LaIrIn2 (Cmcm) by the RPA on the volume (on r²SCAN's orbitals) -> V<sub>RPA</sub> 23.08 Å3/atom
MgBe<sub>2</sub>N<sub>2</sub> (P-3m1, No. 164) by the RPA on the volume (on r²SCAN's orbitals) -> V<sub>RPA</sub> 7.58 Å3/atom [lab value: volume = 7.70 Å³/atom (diffraction)]